Computed values

According to PBEsol+DMFT, TiW3CN3 (P-6m2) has a linear specific heat coefficient γ of 6.440 mJ/(mol K²).
According to PBEsol+DMFT, Mn2InB2 (Cmmm) has a linear specific heat coefficient γ of 21.815 mJ/(mol K²).
According to PBEsol+DMFT, LaPdIrGe2 (I-4m2) has a linear specific heat coefficient γ of 11.025 mJ/(mol K²).
At the PBEsol+DMFT level, monoclinic Ni4Rh3 (#12) shows a linear specific heat coefficient γ of 44.366 mJ/(mol K²).
According to PBEsol+DMFT, tetragonal InMgPd8Pt2Ge2 (#139) (+3.6% equibiaxial strain in (001), other strain components zero) has a linear specific heat coefficient γ of 11.68 mJ/(mol K²).
At the PBEsol+DMFT level, Cr5Pb (Cmmm) (on the lattice of V5Pb) shows a linear specific heat coefficient γ of 59.814 mJ/(mol K²).
According to PBEsol+DMFT, tetragonal CuCoTi (#107) (at a pressure of 7.5 GPa) has a linear specific heat coefficient γ of 9.156 mJ/(mol K²).
At the PBEsol+DMFT level, Ni3Ga2Se2 (R-3m) shows a linear specific heat coefficient γ of 11.872 mJ/(mol K²).
At the PBEsol+DMFT level, La2NiP2 (I4/mmm) (+3% biaxial strain in the (100) plane, other dimensions held) shows a linear specific heat coefficient γ of 4.290 mJ/(mol K²).
At the PBEsol+DMFT level, Pd4AgSn (C2/m) shows a linear specific heat coefficient γ of 4.866 mJ/(mol K²).
According to PBEsol+DMFT, orthorhombic Ga2TiTa5C2 (#38) has a linear specific heat coefficient γ of 10.75 mJ/(mol K²).
At the PBEsol+DMFT level, CoAu2Sn2 (P3m1) shows a linear specific heat coefficient γ of 7.045 mJ/(mol K²).
According to PBEsol+DMFT, orthorhombic Ni2Pt3Co3 (#69) has a linear specific heat coefficient γ of 257.68 mJ/(mol K²).
According to PBEsol+DMFT, tetragonal Ga3Ni2Ru (#123) has a linear specific heat coefficient γ of 5.628 mJ/(mol K²).
According to PBEsol+DMFT, tetragonal Ti2ZrHfN4 (#139) has a linear specific heat coefficient γ of 9.048 mJ/(mol K²).
According to PBEsol+DMFT, tetragonal AlAuRh2 (#123) has a linear specific heat coefficient γ of 12.828 mJ/(mol K²).
According to PBEsol+DMFT, a (11-20)-oriented trigonal VNb2TaN4 surface (#156) (4.3-Å-thick slab) has a linear specific heat coefficient γ of 12.272 mJ/(mol K²).
According to PBEsol+DMFT, delafossite CoPdO2 (+1.5% [0001] uniaxial strain, lateral dimensions fixed) has a linear specific heat coefficient γ of 1.560 mJ/(mol K²). In the lab, unstrained CoPdO2 (R-3m) shows a Sommerfeld coefficient of 1.28 mJ/(mol K²).
At the PBEsol+DMFT level, a (100)-oriented tetragonal Co3Ti surface (#139) (5.3-Å-thick slab) shows a linear specific heat coefficient γ of 50.88 mJ/(mol K²).
According to PBEsol+DMFT, orthorhombic VNbN2 (#44) has a linear specific heat coefficient γ of 0.792 mJ/(mol K²).
At the PBEsol+DMFT level, tetragonal TaNbGe (#139) shows a linear specific heat coefficient γ of 4.122 mJ/(mol K²).
At the PBEsol+DMFT level, tetragonal Mn4NbP2 (#136) shows a linear specific heat coefficient γ of 28.287 mJ/(mol K²).
At the PBEsol+DMFT level, Hf5Cr (Cmmm) shows a linear specific heat coefficient γ of 22.914 mJ/(mol K²).
At the PBEsol+DMFT level, triclinic Cr3Mo3W6C7N5 (#1) shows a linear specific heat coefficient γ of 21.26 mJ/(mol K²).
At the PBEsol+DMFT level, orthorhombic ZnNiPdCa2 (#44) (at a pressure of 20 GPa) shows a linear specific heat coefficient γ of 4.950 mJ/(mol K²).
According to PBEsol+DMFT, cubic GaCo2Ge (#225) has a linear specific heat coefficient γ of 27.236 mJ/(mol K²).
According to PBEsol+DMFT, tetragonal Co2LaGe2 (#139) has a linear specific heat coefficient γ of 12.540 mJ/(mol K²).
At the PBEsol+DMFT level, monoclinic PtCuOCl2 (#15) (in the PdPtOCl2 lattice) shows a linear specific heat coefficient γ of 18.525 mJ/(mol K²).
According to PBEsol+DMFT, hexagonal manganese (Mn) (#194) has a linear specific heat coefficient γ of 4.987 mJ/(mol K²). In the lab, Mn (α, I-43m) shows a Sommerfeld coefficient of 13.8 mJ/(mol K²).
According to PBEsol+DMFT, tetragonal PtCoSi (#129) has a linear specific heat coefficient γ of 7.710 mJ/(mol K²).